Calculated properties

PBEsol+DMFT predicts that orthorhombic ZnMn<sub>3</sub>F<sub>8</sub> (C222) (remark: not the ground state) has a largest lasting moment of a d shell in the paramagnet of 4.925 μB and a largest instantaneous moment of a d shell of 4.932 μB. DFT-PBEsol predicts that FePd6Ir (P4/mmm) has a volume of 14.2 Å³ per atom. r2SCAN+rVV10 gives Sn4Te3S (Pmn21) an energy above hull of 48 meV/atom, a cohesive energy of 3.35 eV/atom, a density of 6.00 g/cm³ and a formation energy with spin-orbit coupling of -0.283 eV/atom. r2SCAN with HSE06 band edges gives antisite La on the Sr sublattice in orthorhombic InLaSrO<sub>4</sub> (Pca2<sub>1</sub>) (in the growth that favours it most) a formation energy with Fermi level in mid gap of -0.47 eV. HSE06+D3(BJ) gives triclinic C<sub>4</sub>H<sub>6</sub>N<sub>4</sub>O<sub>3</sub>S<sub>2</sub> (P-1) (at 4 GPa) (remark: doubtful: the cell isn't fully relaxed) a volume of 9.0 Å³ per atom. Experimentally, C4H6N4O3S2 (P-1) at ambient pressure has a volume of 10.81 Å³/atom (100 K, diffraction). DFT-HSE06 predicts that C at an interstitial site in Al<sub>40</sub>O<sub>60</sub> glass (remark: this method missed its lab check; a learned potential made the glass) has a standard deviation over sites of the vertical level above valence band (charge +3 to +2) of 1.13 eV, a standard deviation over sites of the vertical level above valence band (charge +2 to +1) of 0.21 eV, a standard deviation over sites of the vertical level above valence band (charge +1 to +2) of 1.07 eV, a standard deviation over sites of the vertical level above valence band (charge 0 to +1) of 0.63 eV, a standard deviation over sites of the vertical level above valence band (charge -1 to 0) of 0.47 eV and a standard deviation over sites of the vertical level above valence band (charge -2 to -1) of 0.35 eV. r2SCAN+rVV10 gives TlCaCuCl4 (P21/m) a band centre from the valence band top (filled shells, Cl 3p) of -3.72 eV. r2SCAN+D3(BJ) gives trigonal SnZrHf<sub>2</sub>Se<sub>8</sub> (P3m1) (remark: without LO-TO splitting) a highest zone-center phonon frequency of 267 cm⁻¹. r2SCAN+U predicts that triclinic TaMnCa<sub>2</sub>O<sub>6</sub> (P-1) (remark: has imaginary modes; without LO-TO splitting) has a highest zone-center phonon frequency of 836 cm⁻¹. DFT-r2SCAN gives trigonal Mg<sub>2</sub>CaAsP (P3m1) a bulk over shear modulus of 1.35, a longitudinal sound speed of 6.32 km/s, a transverse sound speed of 3.86 km/s, a mean sound speed of 4.26 km/s, a Debye temperature of 450 K and a minimum lattice thermal conductivity of 0.98 W/(m K). DFT-r2SCAN predicts that alpha-Ga<sub>4</sub>GeO<sub>8</sub>(20-1) surface (C2/m) has a surface ionization energy of 8.18 eV. DFT-r2SCAN gives the Rh<sub>3</sub>Nb–a-Al<sub>2</sub>O<sub>3</sub> interface (remark: a learned potential made the glass) a work function of the parted electrode of 4.360 eV and a unrelaxed work of separation of 1.794 J/m².